According to r²SCAN + SOC, electron carriers in rhombohedral boron nitride has a S (900 K, doping 1e+18 cm⁻³) of -706 μV/K, a S (900 K, doping 1e+19 cm⁻³) of -508 μV/K, a S (900 K, doping 1e+20 cm⁻³) of -312 μV/K and a S (900 K, doping 1e+21 cm⁻³) of -139 μV/K.

According to r²SCAN, BaPdInSi2 in I4mm has a 5d-projected local density of states at the Fermi level per eV per barium atom of 0.28, a 4d-projected local density of states at the Fermi level per eV per palladium atom of 0.15, a 5s-projected local density of states at the Fermi level per eV per indium atom of 0.049, a 5p-projected local density of states at the Fermi level per eV per indium atom of 0.27 and a 3p-projected local density of states at the Fermi level per eV per silicon atom of 0.25.

According to r²SCAN, Zn₃RhBa₂ in Fmmm has an electric field gradient Vzz at Rh of 5.43 ×10²¹ V/m² and a η of the EFG at Rh of 0.37.

According to r²SCAN+rVV10, Pd(NH3)2(NO2)2 in P-1 has a ΔE_hull of 297 meV atom⁻¹, an E_coh of 3.71 eV per atom and a density ρ of 2.69 g/cc.

At the r²SCAN level, Cr₆UP₄ in Pmmn shows a theoretical band gap Eg of 0.00 eV.

According to r²SCAN, Y2Pd3PtSi4 in P-4m2 has an optical dielectric constant (real part, 633 nm) of -1.9 and an imaginary relative permittivity (2nk) at 633 nm of 14.

At the HSE06 + SOC level, MoWS₄ in Amm2 shows a Seebeck coefficient S (undoped, DOS scattering, 900 K) of 612 μV/K.

According to SevenNet-0 (machine-learned potential), tarbuttite (HZn₂PO₅) has a cell volume per atom of 11.3 Å³/atom. When it is measured, the volume is 10.82 Å³/atom (diffraction).

At the r²SCAN level, Pr2SiO4(CO3) in P-1 shows a splitting of the top two valence bands of 0.11 eV.

At the r²SCAN+D3(BJ) level, BeRbCl₃ in Cmc2₁ (uniaxial strain ∥ [001]: +2.4%) shows a lowest ω_opt(Γ) (< 0 if imaginary) of 54.39 cm-1, a ⟨ε∞⟩ of 2.523 and an isotropically averaged refractive index n(λ → ∞) of 1.588.

At the r²SCAN level, Pd₆Y₂As₃ in P-62m shows a CIELAB lightness L* of 79, a CIELAB red-green coordinate a* of -3, a b* value of 4 and a CIE 1976 a,b chroma of 4.

According to r²SCAN, NiMn₃ in Pmmn has a cell volume per atom of 13.1 Å³/atom.

At the r²SCAN level, HfZrO4 in P21 (remark: signs depend on the cell's orientation) shows a bare electronic contribution to r32 of -0.88 pm/V, a bare electronic contribution to r22 of 1.44 pm/V, a bare electronic contribution to r12 of -0.46 pm/V, a bare electronic contribution to r43 of -0.88 pm/V, a bare electronic contribution to r61 of -0.48 pm/V and a bare electronic contribution to r63 of -0.06 pm/V.

According to r²SCAN, the (100) surface of Ca2Hf3O8 in C2/m has a surface energy per unit area of 0.83 J/m2.

At the r²SCAN with HSE06 band edges level, an O interstitial in α-bismuth orthotantalate shows a (+1/+2) CTL above the VBM of 0.92 eV, a (+1/+2) CTL below the CBM of 3.53 eV, a (0/+1) CTL above the VBM of 1.20 eV, a (0/+1) CTL below the CBM of 3.25 eV, a (−2/0) CTL above the VBM of 2.17 eV and a (−2/0) CTL below the CBM of 2.28 eV.

According to r²SCAN, CaHfNi2 in P4/mmm has an optical dielectric constant (real part, 633 nm) of -1.9 and an imaginary relative permittivity (2nk) at 633 nm of 13.

At the r²SCAN level, Ti2Ni2In in P4/mbm shows an elastic tensor component C11 of 241 GPa, an elastic tensor component C12 of 120 GPa, an elastic tensor component C13 of 101 GPa, an elastic tensor component C33 of 234 GPa, an elastic tensor component C44 of 77.6 GPa and an elastic tensor component C66 of 80.2 GPa.

According to r²SCAN, Hf₂CoLaN₄ in Cmcm has a magnetization M of 0.25 Bohr magnetons per atom.

According to HSE, Ga₂Al₃Sb₂As₃ in Cm ((001) biaxial strain, ε = -0.5%) has a lowest ω_opt(Γ) (< 0 if imaginary) of 56.90 cm-1.

According to a dielectric-dependent hybrid + SOC, the interface of K₀.₅Ag₀.₅SbO₃ with NaTaO₃, (001) orientation, at the in-plane lattice constant of SrTiO₃ has a VBM of K₀.₅Ag₀.₅SbO₃ relative to NaTaO₃ of 0.847 eV, a theoretical band gap of K₀.₅Ag₀.₅SbO₃ of 1.165 eV and a theoretical band gap of NaTaO₃ of 4.452 eV.

At the r²SCAN level, ZnAg₂Ba₆ in Immm shows a cell volume per atom of 43.8 Å³/atom.

At the HSE06+BSE level, RhAgCdH₆ in F-43m shows an energy of the lowest optically active exciton of 3.634 eV and a refractive index at λ = 589 nm from the Bethe–Salpeter equation of 2.695.

According to r²SCAN, alpha-Hg₂Te₂O₇ has a ΔE_hull of 6 meV atom⁻¹, an E_coh of 3.13 eV per atom, a density ρ of 8.48 g/cc and an energy of formation including the spin-orbit interaction of -0.812 eV per atom.

According to r²SCAN+rVV10, Au (111) (Fm-3m) grown on AlNbO₄ (110) (C2/m) (remark: this method failed a lab check: work of separation) has a work of separation of 0.667 J/m2.